r2SCAN with spin–orbit coupling gives SnTb2S5 [Pbam] (remark: The undoped crystal's own electrons and holes change the coefficient by 10 μV/K or more up to 10¹⁹ per cm³ at 600 K and up to 10²⁰ at 900 K, and the second set's often at heavier doping and lower temperature too. Those values, of which some even have their sign reversed, hang on the gap, and on giving electrons and holes the same relaxation time. r2SCAN usually makes a gap too narrow. In the DFT code and without spin-orbit coupling, HSE06 gives these bands a gap of 0.93 eV) an intrinsic c-axis thermopower at 300 K of -655 μV/K, an intrinsic c-axis thermopower at 600 K of -360 μV/K and an intrinsic c-axis thermopower at 900 K of -262 μV/K. PBEsol predicts that NiPdGeSi [Pmc21] has an intrinsic resistivity at 300 K of 14.8 μΩ·cm. r2SCAN gives BaCo2Al5 [Immm] a G-modulus of 48.5 GPa, an elastic modulus of 115 GPa, a transverse contraction ratio of 0.18, a crystal density of 4.32 g/cm^3, a bulk modulus under hydrostatic loading of 56.0 GPa and a universal anisotropy index (5G_V/G_R + K_V/K_R − 6) of 0.71. Experimentally, AgCaSb (Pnma) has a thermal conductivity of 0.59 W/(m K) (polycrystal, 98% dense, 300 K, less the electrons' part, laser flash with Dulong-Petit heat capacity). r2SCAN+rVV10 predicts that AgCaSb [P63mc] (for T = 300 K) has a κ_L,a of 1.4 W/mK, a κ_L along b of 1.4 W/mK and a c-axis phonon thermal conductivity k_ph of 1.5 W/mK. AMSET without the carriers' screening of phonons (r2SCAN's bands fitted to HSE06's, with spin-orbit coupling) predicts that ZnCd2MgTe4 [I-4] has a fraction of hole scattering due to polar phonons in the pure crystal at 900 K of 93 %, a thermoelectric power factor (PF) anisotropy ratio, best/worst axis, with hole doping optimized for the best axis (AMSET, T = 900 K) of 1.0, a peak thermoelectric power factor (PF) for holes along the most favorable axis calculated with AMSET at 900 K of 14.3 μW/(cm K²), an AMSET electrical conductivity at 900 K for a hole concentration of 10¹⁹ cm⁻³ of 19 S/cm and a hole mobility at p = 10¹⁹ cm⁻³ and 900 K (AMSET) of 12 cm²/(V s). HSE06 gives the C-P pair (C_N–P_Si) in beta-Si3N4 a metastable charge-state transition level (0/−1) referenced to the VBM of 5.41 eV, a metastable charge-state transition level (0/−1) under the CBM of 0.37 eV, a metastable charge-state transition level (−1/−2) referenced to the VBM of 4.21 eV and a metastable charge-state transition level (−1/−2) under the CBM of 1.56 eV. r2SCAN with HSE06's shift predicts that glassy Se31As26Ge26Ga17 (remark: a learned potential made the glass; this method failed a lab check: Tauc gap, between like materials) has a calculated optical gap E_opt from Tauc extrapolation of 0.549 eV. r2SCAN predicts that AlZr3N [Cmcm] (under uniaxial strain of +3% in the [010] direction) has an average volume per atom of 17.8 Å³/atom. r2SCAN gives NbFr2F6 [C2/m] a calculated VBM–CBM gap of 0.81 eV. r2SCAN predicts that RuTiP [Pnma] has a G-modulus of 110 GPa, an elastic modulus of 285 GPa, a transverse contraction ratio of 0.30, a crystal density of 7.28 g/cm^3, a bulk modulus under hydrostatic loading of 231 GPa and a universal anisotropy index (5G_V/G_R + K_V/K_R − 6) of 0.11. r2SCAN gives Ni4Ca2Ge3Sb [P-4m2] a number of 5s electrons per antimony atom in filled states of 1.6, a normalized first moment of the occupied Sb 5s projected density of states about E_F of -10.29 eV, a number of 5p electrons per antimony atom in filled states of 3.7 and a normalized first moment of the occupied Sb 5p projected density of states about E_F of -4.18 eV. r2SCAN gives a (10-11)-oriented RhCaSr3O6 surface [R-3c] (outermost layer O, subsurface SrCa, from the bulk band edges) an E_vac − E_CBM of 2.87 eV. r2SCAN+rVV10 gives Bi2Ge3S6 [R3m] a real permittivity ε′ at 633 nm of 16 and an imaginary part of the dielectric constant at a wavelength of 633 nm of 15. PBEsol gives TlAgRb2F6 [Fm-3m] (remark: doubtful: the gap is so narrow that the bands may be inverted) a harmonic mean of the directional hole effective masses of 1.346 m_0. r2SCAN predicts that Mg2Ag2AsP [P4mm] (1 + 1 superlattice) has a ΔE_f of -0.34 eV atom⁻¹. r2SCAN predicts that Ta2WCu [P4/mmm] has an interband part of Im ε(ω) at a photon energy of 0.5 eV of 47, an interband part of Im ε(ω) at a photon energy of 0.75 eV of 31, an interband part of Im ε(ω) at a photon energy of 1 eV of 29, an interband part of Im ε(ω) at a photon energy of 1.25 eV of 32, an interband part of Im ε(ω) at a photon energy of 1.5 eV of 32 and an interband part of Im ε(ω) at a photon energy of 2 eV of 25. r2SCAN with spin–orbit coupling gives conduction-band electrons in TaAg3Ca2O6 [C2/m] a Seebeck coefficient at 600 K and a carrier concentration of 1e+18 cm⁻³ of -535 μV/K, a Seebeck coefficient at 600 K and a carrier concentration of 1e+19 cm⁻³ of -339 μV/K, a Seebeck coefficient at 600 K and a carrier concentration of 1e+20 cm⁻³ of -158 μV/K and a Seebeck coefficient at 600 K and a carrier concentration of 1e+21 cm⁻³ of -54 μV/K. r2SCAN+U gives WYSr2O6 [P21/c] a T_C of 6.3 K, a magnetic transition temperature (MFA) of 13 K, a Curie–Weiss temperature of 13 K and an energy width of the spin-wave spectrum of 22 meV. PET-OMAD-S (machine-learned potential) predicts that Ir3Rh3Sn2 [R-3m] (2 + 2 superlattice) has an average volume per atom of 15.1 Å³/atom. PBEsol gives a (100)-oriented CuPd7As2 surface [I4/mmm] (5.9-Å-thick slab) a specific surface energy of 1.36 J/m2. r2SCAN predicts that Pd7Sr2 [R-3m] has a number of 4d electrons per palladium atom in filled states of 9.4 and a normalized first moment of the occupied Pd 4d projected density of states about E_F of -2.44 eV. PBEsol predicts that DyGdH6 [P-6m2] ((1,1) superlattice) has an average volume per atom of 9.4 Å³/atom. r2SCAN with HSE06 band edges gives Cu at an interstitial site (Cu_i) in Sb2O3 [Pccn] a number of unpaired electrons (q = +2) of 1, a number of unpaired electrons (q = +1) of 0.00 and a number of unpaired electrons (q = -1) of 0.00. r2SCAN predicts that a (101)-oriented TaIn3O7 surface [C2221] has a specific surface energy of 0.78 J/m2. r2SCAN+rVV10 gives HfAg2Rb2Te4 [C222] a bulk modulus B_0 of 23 GPa. r2SCAN predicts that a (101)-oriented PdUGe surface [Pnma] (outermost layer PdGe, subsurface U2PdGe) has a specific surface energy of 1.30 J/m2. r2SCAN predicts that AgNi6W [P4/mmm] has a minimum Ni–Ni interatomic distance of 2.50 Å, a W–Ni nearest-neighbor distance of 2.50 Å and a Ni–Ag nearest-neighbor distance of 2.56 Å. r2SCAN+U predicts that BiMgFe2O6 [R3] has a μ_0M_s of 0.097 T and a Fermi-level spin polarization of 45 %. r2SCAN predicts that Ga3RhRu2Zr3 [P-62m] has a plasma energy ħω_p of 3.33 eV, a Fermi-surface rms average of v_F of 3.29 ×10⁵ m/s, a λ × ρ_0 of 16.0 ×10⁻¹⁶ Ω m², a plasma frequency along the direction where it is lowest of 2.86 eV, a maximum plasma energy ħω_p of 4.11 eV and a product of resistivity and electron mean free path along the most favourable axis of 11.0 ×10⁻¹⁶ Ω m². HSE06 with spin–orbit coupling gives conduction-band electrons in SnSrSe2 [Cm] a peak relaxation-time-normalized power factor at 600 K with S at least 100 μV K⁻¹ in absolute value of 14 ×10¹⁰ W/(m K² s) and a peak relaxation-time-normalized power factor at 900 K with S at least 100 μV K⁻¹ in absolute value of 33 ×10¹⁰ W/(m K² s). r2SCAN+rVV10 predicts that Np2LaNa3Se6 [C2/m] has an energy above hull (E_hull) of 0.0 meV atom⁻¹, a cohesion energy of 4.63 eV atom⁻¹, a crystal density of 5.91 g/cm^3 and a formation energy with SOC of -1.792 eV atom⁻¹. r2SCAN with HSE06 band edges predicts that O at the P position (O_P) in Cu2P7 [C2/m] (8j site at (0.12, 0.34, 0.17)) (remark: further charges may be stable) has a number of unpaired electrons (q = 0) of 1 and a number of unpaired electrons (q = -1) of 0.00.